First-principles data

V₂TeSe₆ (P3̄1m) (on the lattice of Sn2TeSe6) was studied in HSE12, where its magnetic moment per atom equals 0.4 Bohr magnetons per atom. CeU₃Pu₂N₆ (C2/m) was studied in r2SCAN, where its magnetic moment per atom equals 0.4 Bohr magnetons per atom. Within r2SCAN, YPd₂Ga₃ (Cmcm) is found to have a dNN(Pd–Ga) of 2.50 Å, a shortest Ga–Ga bond length of 2.52 Å and a dNN(Y–Ga) of 2.97 Å. MnF₃ (manganese(III) fluoride) (C2/c) was studied in r2SCAN+U, where its single-crystal elastic constant C46 equals -4.9 GPa. YRu2 (Fd-3m) was studied in r2SCAN, where its magnetic moment per atom equals 0.1 Bohr magnetons per atom. PbHg₂I₆ (C2/c) was studied in r2SCAN+rVV10, where its atomic volume equals 41 Å³/atom. α-In₂Se₃ monolayer (octahedral indium down) on a palladium ditelluride electrode was studied in r2SCAN+rVV10, where its energy per unit area to separate the interface into unrelaxed slabs equals 0.335 J m-2, its interlayer spacing at the contact equals 3.03 Å, its WF of the contact equals 4.78 eV and its E_vac(with sheet) − E_vac(without sheet) equals -0.925 eV. Within r2SCAN, CaY₂Ag₃In₃ (Amm2) is found to have a 450 nm reflectance of 50 %, a 550 nm reflectance of 52 %, a 633 nm reflectance of 59 % and a 650 nm reflectance of 60 %. Hf₃Mn₂Pd (P4/mmm) was studied in SevenNet-0 (machine-learned potential), where its shear modulus (VRH average) equals 36.10 GPa, its Young's modulus (Voigt–Reuss–Hill average) equals 100.7 GPa, its elastic stiffness c11 equals 221.2 GPa, its elastic stiffness c12 equals 147.5 GPa, its elastic stiffness c13 equals 120.4 GPa and its elastic stiffness c33 equals 210.9 GPa. CuAuO₂ (C2/m) was studied in r2SCAN, where its atomic volume equals 13 Å³/atom. NiAs-type vanadium monotelluride (P6₃/mmc) was studied in r2SCANh, where its largest site-resolved magnetic moment equals 2.63 μ_B, its μ_0M_s equals 0.00 T and its energy of the lowest non-ferromagnetic order relative to the ferromagnetic state equals -121 meV per magnetic atom. Y₂Co₂Ge₂C (C2/m) was studied in r2SCAN, where its relative change in magnetic moment per unit volumetric strain, (dM/M)/(dV/V) equals 3.23 and its B equals 116 GPa. Within r2SCAN, Ba₄Pt₃Ag (Pmm2) is found to have an atomic volume of 31 Å³/atom. ZnPtTeO₆ (P4₂nm) (at 600 K) was studied in r2SCAN, where its median mean free path (MFP) of heat-conducting phonons equals 26 nm, its median vg (heat carriers) equals 3.2 km/s and its median relaxation time of heat-carrying phonons equals 7.3 ps. Within r2SCAN + spin-orbit coupling, holes in LiBeSb (P63mc) (remark: The undoped crystal's own electrons and holes change the coefficient by 10 μV/K or more up to 10¹⁸ per cm³ at 900 K, and the second set's often at heavier doping and lower temperature too. Those values hang on the gap, and on giving electrons and holes the same relaxation time. r2SCAN usually makes a gap too narrow. HSE06 gives these bands a gap of 1.12 eV) is found to have a Seebeck coefficient (1e+18 cm⁻³ doping, 600 K) of 472 μV/K, a Seebeck coefficient (1e+19 cm⁻³ doping, 600 K) of 282 μV/K and a Seebeck coefficient (1e+20 cm⁻³ doping, 600 K) of 127 μV/K. Within r2SCAN+rVV10, Ca3CdO4 (Pmmn) is found to have a shear modulus of elasticity of 31 GPa and a Young's modulus E of 85 GPa. a-Al₀.₆₁P₀.₂₅Si₀.₁₄O₁.₈₂ was studied in r2SCAN+rVV10 (remark: a learned potential made the glass), where its harmonic lattice specific heat CV at 500 K equals 0.982 kJ/(kg K) and its harmonic lattice specific heat CV at 600 K equals 1.04 kJ/(kg K). Electrons in LaMgCuP₂ (P3m1) was studied in r2SCAN + spin-orbit coupling (remark: The undoped crystal's own electrons and holes change the coefficient by 10 μV/K or more up to 10¹⁸ per cm³ at 600 K and up to 10¹⁹ at 900 K, and the second set's often at heavier doping and lower temperature too. Those values hang on the gap, and on giving electrons and holes the same relaxation time. r2SCAN usually makes a gap too narrow. HSE06 gives these bands a gap of 1.03 eV), where its maximum power factor per unit relaxation time (PF/τ) for Seebeck magnitudes ≥ 100 μV/K at 300 K equals 13 ×10¹⁰ W/(m K² s). Within rev-vdW-DF2, AlSbTe3 (P-3m1) is found to have an interlayer sliding barrier (at the harder gap if there are two) of 3.43 meV/Å². NbVO₄ (I4₁md) was studied in r2SCAN+U, where its effective mass of electrons in the (001) plane equals 2.1 mₑ and its electron effective mass me* along the c direction equals 5.1 mₑ. Within r2SCAN, Ra₂CdPoO₆ (Fm3̄m) is found to have a distance to the convex hull of 0.0 meV/atom, a cohesive energy of 4.21 eV per atom, a D_calc of 8.97 g/cm3 and a formation enthalpy with spin-orbit coupling of -1.813 eV per atom. Au₃Cu (P4/mmm) was studied in HSE06, where its atomic volume equals 16 Å³/atom. In experiments on Au3Cu (Pm-3m), the volume is 15.58 Å³/atom (diffraction). Pt₂AuAl (P4/mmm) was studied in r2SCAN, where its orbital-resolved DOS at EF for Pt 5d (eV⁻¹ per Pt atom) equals 0.17, its orbital-resolved DOS at EF for Au 5d (eV⁻¹ per Au atom) equals 0.043 and its orbital-resolved DOS at EF for Al 3p (eV⁻¹ per Al atom) equals 0.086. Within r2SCAN+rVV10, a zirconium trisulfide (001)/disilicon dinitride oxide (110) stack is found to have a separation work of 0.34 J m-2, a minimum atom–atom distance between film and substrate of 2.52 Å and a dipole-induced potential shift at the interface of -1.34 eV.